Simulation summary

Al$_3$FO$_4$ [Cmcm, no. 63] | r²SCAN | ρ: 3.36 g/cm³ | energy above the lowest-energy combination of other phases: 117 meV per atom | cohesive energy per atom: 6.16 eV atom⁻¹
GeNb$_3$S$_6$ [P6$_3$/mcm, no. 193] | r2SCAN+rVV10 | minimum plasma energy over polarizations: 0.97 eV | solar absorptance α$_s$ (flat surface): 65 % | quasi-static Q$_{LSPR}$ (−ε$_1$/ε$_2$) at 633 nm: 0.00 | R at 633 nm: 40 % | daylight transmittance at a film thickness of 10 nm: 35 % | polarization contrast in reflectance at 633 nm: 6 points
Li$_4$P$_2$Se$_6$ [P$\bar{3}$1m, no. 162] | HSE | calculated E$_g$ (direct): 2.39 eV
CHfNbSi [P4/mmm, no. 123] | GGA-PBEsol | DOS within ~0.2 eV of E$_F$: 0.418 states/eV per atom | average Fermi velocity: 5.083 10⁵ m/s | Hill shear modulus: 106.3 GPa | polycrystalline Young's modulus (Hill): 267.1 GPa | c$_{11}$: 307.9 GPa | c$_{12}$: 156.9 GPa
Hf2Pt5Au [P-62m] | r²SCAN | formation enthalpy: -1.0 eV atom⁻¹
C$_4$O$_6$Y$_2$ [C2/m, no. 12] | r2SCAN+rVV10 (remark: without LO-TO splitting) | maximum zone-center phonon frequency (no LO-TO splitting): 1859 cm⁻¹
FeNaSb [P4/nmm, no. 129] | r2SCAN+rVV10 | ρ: 4.99 g/cm³ | energy above the lowest-energy combination of other phases: 90 meV per atom | cohesive energy per atom: 3.15 eV atom⁻¹
zinc-blende ZnS, pressure: 1.5 GPa | GGA-PBEsol | electron effective mass m*: 0.17 m_0 [experiment: ZnS (F-43m) at ambient pressure: electron mass 0.2 m_e (infrared cyclotron resonance in pulsed fields)]
B4 magnesium selenide, +1% (0001) biaxial strain | GGA-PBEsol | lattice strain Δd/d$_0$ of the (0001) planes: -1.073 %
AuO$_2$Rh [P6$_3$/mmc, no. 194] | r²SCAN | ρ: 10.85 g/cm³ | energy above the lowest-energy combination of other phases: 58 meV per atom | cohesive energy per atom: 4.30 eV atom⁻¹
BaFe2Si2O8 [P-3] | GGA-PBEsol | maximum on-site magnetic moment: 3.48 μB | magnetization: 0.00 T | lowest energy among non-FM spin configurations, referenced to FM: -25 meV per magnetic atom
CaCd2Sb2 [P-3m1] | TASK | calculated energy band gap: 1.0 eV
MnBi2Te4 [R-3m], sheet, 1 layer | PBE+D3(BJ) | cleavage energy E$_{cl}$: 0.4 J m-2
vacancy-ordered double perovskite cesium hexabromopalladate | HSE06+D3 | calculated energy band gap: 1.6 eV [experiment: band gap 1.6 eV (vacancy-ordered perovskite, direct)]
Hf4ZnP [I422] | r²SCAN | formation enthalpy: -0.7 eV atom⁻¹
c-boron monoarsenide | GGA-PBE (remark: without LO-TO splitting) | maximum zone-center phonon frequency (no LO-TO splitting): 680 cm⁻¹ [experiment: highest zone-centre phonon 698 cm⁻¹ (zinc blende, single crystal, 294 K, Raman spectroscopy)]
ScInN2 [P-4m2] | GGA-PBEsol | directional harmonic mean hole mass ⟨1/m$_h$*⟩⁻¹: 1.104 m_0 | Hill shear modulus: 44.05 GPa | polycrystalline Young's modulus (Hill): 119.7 GPa | c$_{11}$: 232.5 GPa | c$_{12}$: 76.48 GPa
AlBeIrLi [F$\bar{4}$3m, no. 216] | r²SCAN | calculated energy band gap: 0.0 eV
body-centered cubic vanadium metal | r²SCAN (remark: doubtful) | total EPC strength λ: 2.119 | electron mean free path λ (300 K): 1.260 nm [experiment: electron–phonon coupling constant 0.6 (empirical, from tunnelling or Tc measurements)]
Mo$_2$TaW [F$\bar{4}$3m, no. 216] | GGA-PBEsol | wavenumber of the lowest-lying optical phonon at the Brillouin zone centre (negative if imaginary): 187.8 cm⁻¹ | total EPC strength λ: 0.256 | electron mean free path λ (300 K): 17.79 nm
niobium(III) fluoride [Pm$\bar{3}$m, no. 221] | GGA-PBE | maximum on-site magnetic moment: 0.98 μB | magnetization: 0.00 T | absolute DOS spin polarization at E$_F$: 0.0 % | lowest energy among non-FM spin configurations, referenced to FM: -5 meV per magnetic atom
AgReO4 [I41/a] | r2SCAN+rVV10, averaged at 300 K | average hole effective mass: 3.28 m_0
Na2Tl3MnO4 [P1] | r²SCAN | maximum on-site magnetic moment: 3.06 μB | magnetization: 0.00 T | lowest energy among non-FM spin configurations, referenced to FM: -8 meV per magnetic atom
B$_3$K$_4$N$_3$ [P321, no. 150] | r²SCAN | magnetic moment: 0.0 μB/atom